compound; symmetry; system; theory; remark; result; observed
T2-Al2MgC2; P-3m1; -; GW (G0W0 from PBE); -; calculated electronic band gap 2.34 eV; -
SnNi2Ti; Fm-3m; under an applied pressure of 2 GPa; DFT-PBEsol; -; "C44 83.81 GPa; Poisson's ratio (Voigt–Reuss–Hill average) 0.388"; -
rhombohedral Bi; -; -; DFT-r2SCAN; -; "lattice constant a 4.535 Å; length of lattice vector c 12.36 Å"; a = 4.55, c = 11.86 Å (trigonal)
VH; I-4m2; spin polarisation off; DFT-r2SCAN; -; "density 5.49 g/cc; energy of cohesion 3.74 eV per atom; DOS at the Fermi level 0.278 per eV per atom"; VH (phase not stated): density 5.4 g/cm³
CoPb2BaO5; I4/mcm; -; DFT-r2SCAN; -; "largest atom-resolved magnetic moment 2.86 μB; magnetization 0.00 T; ferromagnetic stabilization energy relative to the lowest competing magnetic order -34 meV per magnetic atom"; -
KC4N3; P-1; -; r²SCAN, of the electrons alone, at long wavelengths; -; "index of refraction 1.523; birefringence δ 0.237"; -
α-BeO; -; under an applied pressure of 20 GPa; HSE03; -; calculated electronic band gap 10.16 eV; BeO (wurtzite, P63mc) at ambient pressure: band gap 10.6 eV
NbBa2O2F4; I4/mmm; -; r²SCAN+rVV10; -; "photon-energy span of the optically clear window above the lowest-lying plasmon mode 2.85 eV; photon-energy span of the hyperbolic band 1.35 eV; chroma √(a*² + b*²) 11; CIELAB L* 23; CIE a* 0.00; CIELAB b* -11"; -
γ-TiAl; P4/mmm; -; DFT-PBEsol; -; average volume per atom 15.8 Å^3/atom; -
AlB2-type VB2; -; sheared by +2.25% between the [0001] and [11-20] axes; DFT-PBE; -; "density of states within about 0.2 eV of the Fermi energy 0.394 states/eV per atom; ⟨v_F⟩ 4.988 10⁵ m/s; Drude plasma energy ħω_p averaged over directions 6.125 eV; ρ × λ (directional average) 7.159 10⁻¹⁶ Ω m²"; -
wurtzite CdS; P63mc; -; r²SCAN+rVV10; -; "density 4.79 g/cc; energy relative to competing phases -395 meV atom⁻¹; energy of cohesion 2.99 eV per atom"; density 4.82 g/cm³ (hexagonal, 298 K), cohesive energy 538 kJ/mol (heats of formation)
ordered Cd0.5Zn0.5S; P3m1; same cell size and shape as CdZnSe2; Stillinger-Weber (force field); -; "G_H 36.33 GPa; E_VRH 88.38 GPa; C11 106.2 GPa; C12 29.90 GPa; C13 22.88 GPa; C33 104.2 GPa"; -
CoKO2; Cmme; +2% biaxial strain parallel to (001); DFT (LDA); -; "largest atomic spin magnetic moment 2.221 μB; strain energy per atom 6.918 meV atom⁻¹; mean in-plane stress (negative in compression) 4.144 GPa"; -
In4Sb3As; P-43m; neutral O interstitial, 32-atom cell, from the pure elements; DFT-PBE; -; defect formation enthalpy ΔH_f -1.13 eV; -
Ni5H; I4/m; double counting: fixed, kelvin: 600; PBEsol+DMFT at 600 K with a fixed double counting; -; percentage of magnetic-ion-derived states at the poorer edge of the DMFT gap E_g, reported as 0 if E_g is zero or set by a wide band 0.0 %; -
MnK3O3; P-1; -; DFT-r2SCAN; -; "density 2.91 g/cc; energy relative to competing phases -26 meV atom⁻¹; energy of cohesion 3.76 eV per atom"; -
Pd3Cs2S4; Fmmm; -; DFT-r2SCAN; -; "density 4.87 g/cc; energy relative to competing phases -98 meV atom⁻¹; energy of cohesion 3.73 eV per atom"; Pd3Cs2S4 (C2/m): density 4.93 g/cm³ (pycnometry)
VO2; Pmn21; -; DFT-PBE; -; "density 5.14 g/cc; energy relative to competing phases 183 meV atom⁻¹; energy of cohesion 6.06 eV per atom; DOS at the Fermi level 0.12 per eV per atom"; VO2 (P21/c): density 4.65 g/cm³ (specific gravity), cohesive energy 5.96 eV per atom (heats of formation)
Be2Ta2C3; P63/mmc; -; DFT-r2SCAN; -; "density 10.52 g/cc; energy of cohesion 6.99 eV per atom; DOS at the Fermi level 0.365 per eV per atom"; -
Pd2HgPb; Fm-3m; -; r²SCAN, from the optical spectrum; -; plasma frequency of the conduction electrons 6.48 eV; -
Sn3Br2Cl4; Pnma; -; DFT-HSE06; -; calculated min. direct gap 3.43 eV; -
SnNa; P4/mmm; -; r²SCAN+rVV10; -; "density 4.67 g/cc; energy of cohesion 2.52 eV per atom; DOS at the Fermi level 0.39 per eV per atom"; -
antifluorite Rb2Te; -; uniaxial strain ε = -1% along [001]; DFT-PBEsol; -; "G_H 5.70 GPa; E_VRH 14.91 GPa; strain energy per atom 0.252 meV atom⁻¹; uniaxial stress (tension positive) -0.160 GPa; Poisson's ratio (Voigt–Reuss–Hill average) 0.309"; -
PbAl3; Pm-3m; -; DFT-PBEsol; -; average volume per atom 20.7 Å^3/atom; -
cubic SrF2; Fm-3m; under an applied pressure of 12 GPa; DFT (LDA); without LO-TO splitting; highest phonon wavenumber at q = 0 (without LO–TO splitting) 357 1/cm; SrF2 (fluorite, Fm-3m) at ambient pressure: highest zone-centre phonon 383 cm⁻¹ (300 K)
ZnBa2Cl6; P21; -; a hybrid's calculation of manganese's light (HSE06 ΔSCF on r²SCAN+U's structure, scaled to measurement); -; luminescence energy of divalent manganese 1.86 eV; -
Hg3Se2Br2; Pmc21; -; HSE06+D3; -; formation energy per atom -0.37 eV per atom; -
LiH2Cl3; C2/c; -; DFT (LDA); -; "TD-DFT optical penetration depth δ_p at λ = 30.4 nm 328.8 nm; TD-DFT optical penetration depth δ_p at λ = 58.4 nm 13.0 nm; R(30.4 nm) from TDDFT 0.26 %; R(58.4 nm) from TDDFT 7.3 %; ratio of the absorption depth at 30.4 nm to that at 58.4 nm 25.3"; -
SbBP2; P3m1; -; DFT (LDA); -; density of states within about 0.4 eV of the Fermi energy 0.221 states/eV per atom; -
Mg2Ca; P63/mmc; -; DFT-PBEsol; -; "electrical resistivity due to phonon scattering at 300 K along the least resistive direction 9.88 micro-ohm cm; resistivity anisotropy ρ_max/ρ_min 1.20; phonon contribution to the electrical resistivity at 77 K (Ziman formula) 1.62 micro-ohm cm; phonon-limited TCR at 300 K 0.36 % per K; Drude scattering time τ at 300 K 22.4 fs; DFT-PBEsol intraband plasma frequency 4.43 eV"; -
UIr2Si2; P4/nmm; no spin; DFT-r2SCAN; -; formation energy per atom -0.84 eV per atom; -
VAg2LiS4; I-4; -; DFT-r2SCAN; -; net magnetic moment μ 0.00 μ_B/atom; -